Formula  Symmetry  System  Functional  Remark  Result  experiment
Fe3As  Pm-3m  -  MACE-MPA-0 (machine-learned potential)  -  ΔE_f 0.0 eV atom⁻¹  -
C18H4F4N4S4  P-1  under 2 GPa  rVV10  doubtful: the cell isn't fully relaxed  theoretical min. direct gap 0.987 eV  -
KMoSbO5  P2_1/c  -  DFT (r2SCAN)  -  rms displacement of K along the a axis at 298 K 0.128 Å; rms displacement of K along the b axis at 298 K 0.146 Å; u_rms,∥c(K, 298 K) 0.153 Å; rms displacement of Mo along the a axis at 298 K 0.098 Å; rms displacement of Mo along the b axis at 298 K 0.108 Å; u_rms,∥c(Mo, 298 K) 0.119 Å  -
LiGaO2  Pna21  -  hybrid DFT (HSE06)  -  theoretical direct gap E_g^dir 5.05 eV  band gap = 5.6 eV (powder, optical band gap)
Sc2Ti2N3  C2/m  -  r²SCAN with the coupling to phonons  -  electronic heat capacity coefficient calculated with r2SCAN, after any correction for spin-orbit interaction 8.97 mJ/(mol K²)  -
SrCd2Sb2  P-3m1  -  r²SCAN+rVV10  -  in-plane (ab) electron effective mass 0.095 m_0; electron effective mass along c 2.3 m_0  -
La2Pd2Au  Cmmm  -  DFT (r2SCAN)  -  C11 111 GPa; C12 70.7 GPa; C13 67.7 GPa; C22 135 GPa; C23 49.6 GPa; C33 109 GPa  -
CoIr6Ga5  Immm  -  DFT (r2SCAN)  -  plasma frequency 4.02 eV; RMS Fermi velocity 7.62 ×10⁵ m/s; ρλ 24.9 ×10⁻¹⁶ Ω m²; minimum plasma frequency 3.71 eV; maximum plasma energy ħω_p 4.22 eV; product of resistivity and electron mean free path along the most favourable axis 23.2 ×10⁻¹⁶ Ω m²  -
CdHg2Se3 (010)  Cc  13.0 Å thick  hybrid DFT (HSE06)  doubtful: it includes the strain energy of another functional's geometry  surface energy 0.2 J/m^2  -
YAlCO  P6_3mc  -  DFT (r2SCAN)  -  one-dimensional rms displacement of Y atoms at 298 K 0.064 Å; one-dimensional rms displacement of Al atoms at 298 K 0.064 Å; one-dimensional rms displacement of C atoms at 298 K 0.066 Å; one-dimensional rms displacement of O atoms at 298 K 0.069 Å  -
As2O5(110)/ZnTiO3(0001) junction, coincidence cell 2  -  -  r²SCAN+rVV10  -  work of separation (WoS) 1.11 J/m^2; minimum atom–atom distance between film and substrate 1.81 Å; dipole potential step across the interface 1.70 eV  -
Sc3RhGa2AlSn2  Amm2  -  DFT (r2SCAN)  -  L* 75; CIE 1976 a* coordinate 1; CIELAB yellow-blue coordinate b* -2; metric chroma C*_ab 2  -